DFT results

We ran r2SCAN+D3(BJ) on Sn3GeS2Se6 [P3m1] (-1.2% uniaxial strain along [1-100]) and found that its lowest zone-centre optic mode frequency (negative when imaginary) is 15.52 cm^-1.
When the 99Ru Mössbauer spectrum of Y2RuGa [P4/mmm] is calculated with r2SCAN, the Ru isomer shift relative to Ru metal is -0.14 mm/s, the nuclear quadrupole coupling constant of ruthenium is 0.33 mm/s, the principal component of the electric field gradient at the ruthenium site is 4.24 ×10²¹ V/m² and the quadrupole asymmetry parameter for ruthenium is 0.00.
When the (11-20) surface of MnFe2Ni [P-6m2] (7.3 Å thick) is calculated with PBEsol (remark: doubtful), the mean nearest-neighbor separation is 2.359 angstrom, the distance between the top and bottom atomic planes of the slab is 6.110 angstrom and the shortest interatomic distance is 2.324 angstrom.
We ran r2SCAN+U on Mg3Mn5O4(BO3)4 [P1] and found that its mean Bader basin volume V_Bader of Mg is 4.7 Å³, its mean Bader basin volume V_Bader of Mn is 8.4 Å³, its mean Bader basin volume V_Bader of B is 1.6 Å³ and its mean Bader basin volume V_Bader of O is 13.4 Å³.
When Tm on the Zn site in MgZnO2 [Pmc2_1] is calculated with r2SCAN with HSE06 band edges (remark: further charges may be stable; 4f levels left out), the (+/0) defect level above the top of the valence band is 3.77 eV and the (+/0) defect level below the bottom of the conduction band is 0.08 eV.
When Co4Ga [I4/m] (spin-paired calculation) is calculated with PBEsol, the length of lattice vector a is 5.501 angstrom, the lattice constant c is 3.478 angstrom, the crystallographic density D_x is 9.640 g/cc and the mean nearest-neighbor separation is 2.391 angstrom.
We ran HSE06+SOC on the interface of Al0.5Ga0.5P with Al0.1875Ga0.8125P0.875Sb0.125, strained to Al0.5Ga0.5P (001) and found that its CBO (Al0.1875Ga0.8125P0.875Sb0.125 relative to Al0.5Ga0.5P) is 0.110 eV, its VBO (Al0.5Ga0.5P relative to Al0.1875Ga0.8125P0.875Sb0.125) is -0.664 eV, its calculated band gap of Al0.5Ga0.5P is 2.233 eV and its calculated band gap of Al0.1875Ga0.8125P0.875Sb0.125 is 1.679 eV.
When hexagonal perovskite Ba5Ta4O15 is calculated with HSE06, corrected for spin-orbit coupling, the calculated energy gap is 4.5 eV. As measured, it has a band gap of 3.98 eV (powder, UV-vis diffuse reflectance).
When Ba3Ga2Bi4 [C2/c] is calculated with r2SCAN+rVV10 shifted to the HSE06 gap, the refractive index (589 nm, 35° from c) is 3.59, the refractive index n at 34° from [100] (λ = 589 nm) is 3.96 and the index of refraction along b at a wavelength of 589 nm is 4.46.
We ran r2SCAN+rVV10 shifted to the HSE06 gap on Bi2TeI [R-3m] and found that its calculated onset–gap separation (E_onset − E_gap) is 0.10 eV, its direct absorption onset at α = 10 μm⁻¹ is 0.89 eV, its optical absorption coefficient for vertical transitions at a wavelength of 589 nm is 26 per μm and its limiting efficiency of a 0.5-micrometre-thick solar cell based on the direct absorption spectrum is 2.8 %.
We ran r2SCAN with HSE06 band edges on Al on the Zn site in Cu6Zn3Sn3Se4S8 [Cm] (2a site at x = 0.18, y = 0, z = 0.84, growth conditions giving the lowest defect formation energy) and found that its formation energy in the +1 charge state with the Fermi level at the valence band maximum is 0.07 eV and its formation energy in the 0 charge state with the Fermi level at the valence band maximum is 0.98 eV.
We ran r2SCAN on Tl2CeU3O12 [R-3m] and found that its heat of formation is -2.9 eV atom⁻¹.
We ran r2SCAN with HSE06 band edges on Ta vacancy in Sr2TaN3 [C2/c] (in the growth that favours it most) and found that its formation energy with the Fermi level at midgap is 3.87 eV.
We ran r2SCAN on MgInSn4 [P2_1/c] and found that its calculated energy gap is 0.0 eV.
We ran r2SCAN+rVV10 on Sr6Sn2NF [Fm-3m] and found that its K/μ is 1.21, its longitudinal speed of sound is 4.35 km s⁻¹, its shear sound velocity is 2.73 km s⁻¹, its average sound velocity is 3.01 km s⁻¹, its Debye temperature (Θ_D) is 295 K and its κ_ph,min is 0.59 W/m-K.
We ran HSE06 on W on Zr's site in amorphous ZrSiO4 (mean over sites) (remark: this method missed its lab check; a learned potential made the glass) and found that its ε_vert(0→+1) − E_VBM is 2.33 eV, its unrelaxed charge transition level, energy below E_CBM, 0 → +1 in the 0 geometry is 3.24 eV, its ε_vert(-1→0) − E_VBM is 3.07 eV and its unrelaxed charge transition level, energy below E_CBM, -1 → 0 in the -1 geometry is 2.50 eV.
When barium bromoiodide [Pnma] is calculated with PBEsol, with the gap widened to HSE06's, the ion-clamped dielectric constant (E_g increased to the HSE06 value) is 3.8 and the static permittivity ε_s (HSE06-corrected band gap) is 10.2.
When Sc3Ru3GeSi2 [P-62m] is calculated with r2SCAN, the CIELAB lightness is 75, the a* value is 5, the CIE b* is -1 and the CIE 1976 a,b chroma is 5.
When GdSeI [Pmmn] is calculated with PBEsol, at the ground state's structure, the estimated energy separation from the Ce³⁺ 5d state to the conduction band minimum is 0.46 eV.
We ran r2SCAN on Ag5(PO4)F2 [Amm2] (remark: elastically unstable) and found that its crystallographic density D_x is 6.71 g/cc.
We ran r2SCAN on LaYPd [P2_1/c] and found that its width of the hyperbolic region is 0.00 eV and its average imaginary part of the interband relative permittivity (800–2500 nm) is 43.
We ran r2SCAN+rVV10 on the (101) surface of Sc4SbTe4 [C2/m] (outermost layer Sc4SbTe4, subsurface Sc4SbTe4) and found that its mean tensile surface stress (τ_11 + τ_22)/2 is 0.8 N/m.
We ran r2SCAN+U on CaBiCr2O6 [Pmn2_1] and found that its bulk modulus B_0 is 189 GPa.
When WO3 [Pm-3m] is calculated with r2SCAN, the per-atom electron population of the occupied W(5d) states is 3.0, the DOS-weighted average of E − E_VBM over occupied W 5d states is -4.64 eV, the per-atom electron population of the occupied O(2p) states is 4.8 and the DOS-weighted average of E − E_VBM over occupied O 2p states is -2.86 eV.